| Crystal | Space group | Case | Method | Remark | Result | measured |
|---|---|---|---|---|---|---|
| TmZn5 intermetallic | #194 | - | DFT-r2SCAN | - | shortest Zn–Zn distance 2.44 Å; shortest Tm–Zn bond length 3.01 Å | - |
| BFN | #225 | - | DFT-PBEsol | not the ground state | largest atomic spin magnetic moment 3.971 μ_B | - |
| LaScAs2Te2 | Pmn21 | - | MACE-MPA-0 (machine-learned potential) | - | formation energy per atom -1.12 eV atom⁻¹ | - |
| HfNiAl intermetallic | #189 | - | DFT-r2SCAN | has imaginary modes | most negative phonon frequency -36 cm-1; highest phonon frequency ω_max 378 cm-1 | - |
| CaInSeS | R3m | - | DFT-r2SCAN | - | DOS near EF (about ±0.2 eV) 0.719 states/eV per atom; average vF 2.282 10⁵ m/s | - |
| rhombohedral LAO | - | diffusion of interstitial nickel, +1 charge state, unpaired electrons: 1 | RPA+ on r2SCAN's orbitals | this method missed its lab check | migration barrier in all three dimensions 2.09 eV | - |
| Li3Mg(CO3)(PO4) | #4 | - | r2SCAN shifted to the HSE06 gap | - | refractive index nb at 589 nm 1.52; principal refractive index at 589 nm (axis inclined 34° to c) 1.60; index of refraction at 589 nm along a principal axis tilted 35° from a 1.61 | - |
| FeNi5Al6 intermetallic | #65 | - | r2SCAN + spin-orbit coupling | - | spin magnetisation 0.14 T | - |
| zinc scandium indium sulfide (ZnScInS4) | #74 | - | DFT-r2SCAN | - | Zn phonon band center 136 cm-1; Sc phonon band center 206 cm-1; In phonon band center 116 cm-1; S phonon band center 245 cm-1 | - |
| trigonal Si3N4(10-10) covered by Pm(0001) | - | - | r2SCAN+rVV10 | - | shortest distance across the interface 2.24 Å; interface dipole (ID) -2.24 eV | - |
| Ir2CoGa intermetallic | #225 | - | DFT-r2SCAN | - | cell volume per atom 13.3 Å3/atom | - |
| ZnO | F-43m | - | DFT-r2SCAN | - | cell volume per atom 11.8 Å3/atom | ZnO (P63mc): volume = 11.90 Å³/atom (293 K, diffraction) |
| magnesium aluminum telluride (Mg2Al2Te5) | #164 | - | r2SCAN+rVV10 | - | energy above the ground-state hull 32 meV per atom; energy of cohesion 3.36 eV atom⁻¹; crystal density 4.58 g/cc; formation energy with SOC -0.723 eV atom⁻¹ | - |
| β-Al0.75In0.25GaO3/β-Al0.5Ga1.5O3 on β-Al0.5Ga1.5O3(−201) | - | - | a dielectric-dependent hybrid + spin-orbit coupling | this method failed a lab check: barrier for holes | valence band offset ΔEv (positive if lower in β-Al0.5Ga1.5O3) 0.108 eV | - |
| holmium manganese iron silicide (HoMnFeSi2) | #66 | - | DFT-r2SCAN | 4f moments left out | magnetization M 0.00 Bohr magnetons per atom | - |
| ordered ScNiGe0.5Si0.5 | #187 | - | PET-OMat-S (machine-learned potential) | without LO-TO splitting | highest Γ-point phonon frequency 345 cm-1 | - |
| Ba3Pd4Zn2 intermetallic | #12 | - | DFT-r2SCAN | - | σ_abs/V for a small spherical nanoparticle in water at λ = 400–700 nm 23 μm²/μm³; σ_abs/V for a small spherical nanoparticle in water at λ = 700–1350 nm 8.4 μm²/μm³ | - |
| yttrium gold antimonide (Y3Au3Sb4) | #220 | barium on the gold site, under the most favorable growth conditions for the defect | r2SCAN with HSE06 band edges | further charges may be stable | E_form at the VBM (q = +1) 5.82 eV; E_form at the VBM (q = 0) 6.78 eV; E_form at the VBM (q = -1) 7.90 eV | - |
| Ag2AuZnGa intermetallic | #11 | - | DFT-r2SCAN | - | Vzz(Zn) 1.63 ×10²¹ V/m²; Zn quadrupolar asymmetry parameter ηQ 0.79; magnitude of the Zn quadrupole coupling constant 4.80 MHz; highest NQR transition frequency for Zn 1.31 MHz; Vzz(Ga) 1.37 ×10²¹ V/m²; Ga quadrupolar asymmetry parameter ηQ 0.52 | - |
| Te46Si20Ge19As15 glass | - | - | r2SCAN with HSE06's shift | a learned potential made the glass | optical constant n at 1550 nm 3.957 | - |
| Fm-3m Co2MnSi(110) on P-4m2 InGaP2(100) [zincblende (110)] | - | - | r2SCAN+rVV10 with HSE06 band edges | this method failed a lab check: a barrier's change between two metals on one substrate | n-type barrier height 0.47 eV; p-type barrier height 1.31 eV | - |
| Rb2CuCl3F | #38 | - | r2SCAN+U+rVV10 | - | average Bader volume per Rb atom 26.3 Å³; average Bader volume per Cu atom 14.9 Å³; average Bader volume per Cl atom 31.9 Å³; average Bader volume per F atom 16.5 Å³ | - |
| AuIn2 intermetallic | #194 | - | SOGGA | doubtful: it includes the strain energy of another functional's geometry | formation energy per atom -0.08 eV atom⁻¹ | AuIn2 (Fm-3m): formation enthalpy = -18 kcal/mol (298.15 K) |
| W2Mo2Ni | P1 | - | DFT-r2SCAN | - | formation energy per atom 0.21 eV atom⁻¹ | - |
| rubidium iodate | #160 | same cell size and shape as CsIO3 | DFT-PBEsol | - | ε(0) 10.3 | - |
| SiP | C2/m | - | DFT-HSE06 | - | high-frequency dielectric constant ε∞ 8.12; optical index n 2.85; n_max − n_min 0.533; below-gap reflectance 0.231; electronic polarisability 6.96 Å³ per formula unit | - |
| hafnium(IV) nitride | #12 | - | r2SCAN + spin-orbit coupling | The undoped crystal's own electrons and holes change the coefficient by 10 μV/K or more up to 10¹⁸ per cm³ at 900 K, and the second set's often at heavier doping and lower temperature too. Those values hang on the gap, and on giving electrons and holes the same relaxation time. r2SCAN usually makes a gap too narrow. HSE06 gives these bands a gap of 1.88 eV | σ/τ (undoped, best-conducting axis, 900 K) 0.0072 ×10¹⁸ per Ω m s; undoped electrical conductivity over relaxation time along the second principal axis at 900 K 0.0040 ×10¹⁸ per Ω m s; σ3/τ (undoped, 900 K) 0.0019 ×10¹⁸ per Ω m s | - |
| PtSeTe | #156 | - | r2SCAN+rVV10 | - | DOS near EF (about ±0.2 eV) 0.303 states/eV per atom; average vF 5.085 10⁵ m/s | - |
| NdCoB5O10 | #14 | - | r2SCAN+U | - | Nd 5d orbital occupancy per atom 1.1; DOS-weighted average of E − E_VBM over occupied Nd 5d states -3.44 eV; Co 3d orbital occupancy per atom 7.2; DOS-weighted average of E − E_VBM over occupied Co 3d states -2.38 eV; B 2p orbital occupancy per atom 1.1; DOS-weighted average of E − E_VBM over occupied B 2p states -5.78 eV | - |
| β-ZrSi | Cmcm | electrons | r2SCAN + spin-orbit coupling | The undoped crystal's own electrons and holes change the coefficient by 10 μV/K or more up to 10²¹ per cm³ at 300 K, up to 10²¹ at 600 K and up to 10²¹ at 900 K, and the second set's often at heavier doping and lower temperature too. Those values hang on the overlap, and on giving electrons and holes the same relaxation time. HSE06 gives these bands no gap | maximum S²σ/τ at 300 K 3.7 ×10¹⁰ W/(m K² s); maximum S²σ/τ at 600 K 14 ×10¹⁰ W/(m K² s); maximum S²σ/τ at 900 K 30 ×10¹⁰ W/(m K² s) | - |
| BaS(100)/BaNiF6(10-10) heterojunction | - | - | r2SCAN+rVV10 with HSE06 band edges | - | valence band offset ΔEv (positive if lower in BaNiF6) 2.63 eV; conduction band offset ΔEc (positive if lower in BaNiF6) 1.72 eV | - |
| niobium vanadium germanide (NbV2Ge6) | #21 | biaxially strained by -2.25% in the (010) plane | DFT-r2SCAN | - | lattice constant a 4.762 Å; b-axis length 8.481 Å; c-axis length 6.482 Å; crystal density 7.999 g/cc; average nearest-neighbour interatomic distance 2.551 Å; distance from vanadium to the closest atom in its first coordination shell 2.535 Å | - |